Computed values

theta-Ga2Cu was studied in DFT (r2SCAN), where its formation energy equals -0.1 eV/atom. Measurements on Ga2Se3 (Cc) find a volume of 24.56 Å³/atom (diffraction). Within hybrid DFT (HSE06), Ga2Se3 (gallium sesquiselenide) in C222_1 is found to have a V/N of 25 Å³ per atom. Within DFT (PBE), the europium silver silicide EuAg2Si2 in I4/mmm is found to have a magnetization M of 0.0 Bohr magnetons per atom. Measurements on TiN (Fm-3m) find a shear modulus of 192 GPa (cubic), a Young's modulus of 440 GPa, a C11 of 625 GPa (cubic) and a C12 of 165 GPa (cubic). rocksalt titanium(III) nitride in Fm-3m was studied in DFT (r2SCAN), where its DOS within ~0.2 eV of EF equals 0.413 states/eV per atom, its mean Fermi speed equals 7.210 10⁵ m/s, its G_Hill equals 203.5 GPa, its Hill-averaged Young's modulus equals 498.0 GPa, its C11 equals 624.7 GPa and its C12 equals 138.0 GPa. Within VASP (PBEsol with hybrid band edges), Na-doped SnS (10^18.68 cm⁻³) grown at 340 °C with an anion share of 1 (remark: an upper limit) is found to have a log10 of the compensating charge density in e/cm³ of 12. the lithium gallium germanide LiGa2Ge in Fm-3m was studied in DFT (PBEsol) (remark: doubtful: the cell is unstable against strain in DFT), where its C11 equals 26.34 GPa, its C12 equals 61.95 GPa and its C44 equals 8.63 GPa. AlHoSiO in P4/nmm was studied in DFT (r2SCAN) (remark: 4f moments left out), where its magnetization M equals 0.0 Bohr magnetons per atom. Within DFT (PBE), the Co-Pt compound Co4Pt in Pnma is found to have a density of 11.98 g/cc, a decomposition energy ΔEd (compound minus competing phases) of 20 meV/atom, an atomization energy per atom of 5.18 eV/atom and a Fermi-level density of states of 0.85 per eV per atom. the titanium ruthenium antimonide Ti5Ru6Sb3 in R3m was studied in DFT (r2SCAN), where its magnetization M equals 0.0 Bohr magnetons per atom. delafossite copper aluminum dioxide in R-3m was studied in hybrid DFT (HSE06), where its calculated smallest direct band-gap energy Eg,dir equals 4.00 eV. antifluorite dirubidium telluride in Fm-3m was studied in DFT (PBEsol), where its V/N equals 50 Å³ per atom. CoTcCl6 in P2/m was studied in r2SCAN+U+rVV10, where its magnetization M equals 0.0 Bohr magnetons per atom.